Computed values

* Mo2Rh2Pt5 (C2/m, #12): r2SCAN Mo 4d PDOS at E_F (states/eV/Mo atom) 0.82, Rh 4d PDOS at E_F (states/eV/Rh atom) 0.94, Pt 5d PDOS at E_F (states/eV/Pt atom) 0.68
* KCrS3 (Immm, #71): r2SCAN+rVV10 ΔE_hull 196 meV atom⁻¹, cohesive energy of the solid 3.63 eV/atom, volumetric mass density 2.52 g/cm3
* Ba2Ag2Au (C2/m, #12): r2SCAN resistivity × MFP, worst axis 36.2 ×10⁻¹⁶ Ω m²
* MoFeGe (F-43m, #216): r2SCAN modulus of hydrostatic compression 219 GPa
* Mg6SeS5 (C2/m, #12), at 600 K: r2SCAN lattice contribution to the thermal conductivity along a within one grain of size 100 nm 2.4 W/m·K, κ_L along b in a single 100 nm grain 2.3 W/m·K, grain-interior phonon thermal conductivity parallel to c at 100 nm grain size 2.5 W/m·K
* Ca2YS3 (P-3m1, #164): MACE-MPA-0 (machine-learned potential) frequency of the lowest Γ-point optical mode (negative values denote imaginary frequencies) 105.0 cm⁻¹
* Ni2SbAs (Pbcm, #57), 121Sb Mössbauer spectrum: r2SCAN δ_IS (Sb, rel. to InSb) 0.25 mm/s, quadrupolar coupling constant at the Sb nucleus -4.18 mm/s, EFG tensor eigenvalue V_zz for Sb 9.53 ×10²¹ V/m², η of the EFG at Sb 0.29
* ZnCoCr4O8 (F-43m, #216): r2SCAN+U (remark: without LO-TO splitting) highest Γ-point phonon frequency 687 cm⁻¹
* CaCdCu4O6 (Pmm2, #25), +1% biaxial strain in the (001) plane, other dimensions held: PBEsol electronic density of states near the Fermi level (within about 0.4 eV) 0.295 states/eV per atom, energy difference ΔE with respect to the unstrained lattice 1.498 meV atom⁻¹, avg. in-plane stress (+ = tension) 2.329 GPa
* Cu2CaSiS3Se (Cm): PET-MAD-S 1.6+D3(BJ) (machine-learned potential) frequency of the lowest Γ-point optical mode (negative values denote imaginary frequencies) 57.29 cm⁻¹
* Ru2Sb3P (Pm, #6), 121Sb Mössbauer spectrum: r2SCAN average isomer shift relative to InSb -0.20 mm/s
* Hg2SnSiP4 (I-4), (100) surface: r2SCAN E_surf 0.69 J m⁻²
* ZnSe0.875Te0.125/Ge heterostructure (substrate: Ge(110)): HSE06 + spin-orbit coupling VBO (ZnSe0.875Te0.125 relative to Ge) -1.278 eV, calculated band gap of ZnSe0.875Te0.125 2.082 eV, calculated band gap of Ge 0.716 eV
* Li3PaBr2Cl6 (C2/m, #12): r2SCAN+rVV10 ΔE_hull 61 meV atom⁻¹, cohesive energy of the solid 3.85 eV/atom, volumetric mass density 3.51 g/cm3, energy of formation including the spin-orbit interaction -1.975 eV/atom
* hexagonal barium aluminum oxide (P63, #173), H at an interstitial site, in the growth that favours it most: r2SCAN with HSE06 band edges midgap formation energy 1.13 eV
* cubic strontium titanium trioxide, Fe atom occupying a Ti lattice site: r2SCAN, against HSE06's band edges E_C − E_D 1.89 eV
* Ba3Sc(CO3)F7 (010) (Cmcm, #63), terminated by Sc over 4 F and 2 Ba: r2SCAN E_surf 0.74 J m⁻²
* C4H8CdF4MoN2O4 (P3221, #154): r2SCAN+rVV10 first-neighbor distance r(H–O) 0.97 Å, first-neighbor distance r(H–C) 1.08 Å, first-neighbor distance r(N–C) 1.33 Å, first-neighbor distance r(Mo–O) 1.71 Å, first-neighbor distance r(H–F) 1.76 Å, first-neighbor distance r(Cd–O) 2.27 Å
* MgHg2Zn3Se6 (P3m1, #156): PET-OMAD-S+D3(BJ) (machine-learned potential) frequency of the lowest Γ-point optical mode (negative values denote imaginary frequencies) 16.09 cm⁻¹
* Ta2Ru3Pt2 (C2/m, #12): r2SCAN EFG tensor eigenvalue V_zz for Ta 6.20 ×10²¹ V/m², absolute value of eQV_zz/h at the tantalum nucleus 475 MHz, highest-frequency Ta NQR line 96.6 MHz
* Sr5CaTe6 (C2/m): r2SCAN+rVV10 Bader partial charge averaged over Sr sites 1.48 e, Bader partial charge averaged over Ca sites 1.50 e, Bader partial charge averaged over Te sites -1.48 e
* LaAs2P3 (P21/m, #11), As vacancy: HSE06 acceptor ionization energy (0/−1) 0.02 eV, transition level ε(0/−1) measured down from the CBM 0.07 eV
* P63mc ZnO(11-20)/Fm-3m CaF2(110) heterointerface, lattice match 3: r2SCAN+rVV10 with HSE06 band edges VBO (ZnO relative to CaF2) 2.73 eV, CBO (ZnO relative to CaF2) -4.24 eV
* Hf3CuAu2Al3 (P-62m, #189): r2SCAN Hf 5d PDOS at E_F (states/eV/Hf atom) 0.64, Cu 3d PDOS at E_F (states/eV/Cu atom) 0.078, Au 5d PDOS at E_F (states/eV/Au atom) 0.11, Al 3p PDOS at E_F (states/eV/Al atom) 0.15
* Sr2YAgSe4 (P2/m, #10), at 2 GPa: r2SCAN frequency of the lowest Γ-point optical mode (negative values denote imaginary frequencies) 31.04 cm⁻¹, average ε_∞ 6.158, direction-averaged n(0) 2.481
* K2GaNpCl6 (R3, #146): r2SCAN+U calculated E_gap 2.74 eV
* Rb(H2SeO3)(HSeO3) (P212121): r2SCAN+D4 cell parameter a 5.902 Å, b-axis lattice constant 6.183 Å, unit cell dimension c 17.728 Å [experiment: a = 5.919, b = 6.252, c = 17.951 Å (diffraction, on the paper's own axes)]
* Cu3Au-type MnPt3 (311), 5.8 Å film: HSE06 work function φ 4.82 eV
* Sr2YPtO6 (P21/c, #14): r2SCAN n(Y 4d) per atom summed over filled states 1.3, Y 4d-band center vs. E_F (occupied states) -3.07 eV, n(Pt 5d) per atom summed over filled states 7.3, Pt 5d-band center vs. E_F (occupied states) -4.45 eV, n(O 2p) per atom summed over filled states 5.0, O 2p-band center vs. E_F (occupied states) -2.62 eV
* HfZr2N4 (Cmcm, #63): HSE06 calculated E_gap 0.75 eV
* CeCrOS2 (C2/m, #12): r2SCAN n(O 2p) per atom summed over filled states 4.7, O 2p-band center vs. E_F (occupied states) -4.88 eV, n(S 3p) per atom summed over filled states 4.7, S 3p-band center vs. E_F (occupied states) -3.78 eV
* PdPt3Se8 (R-3m, #166), holes: HSE06 + spin-orbit coupling maximum S²σ/τ at 300 K 7.0 ×10¹⁰ W/(m K² s), maximum S²σ/τ at 600 K 17 ×10¹⁰ W/(m K² s), maximum S²σ/τ at 900 K 29 ×10¹⁰ W/(m K² s)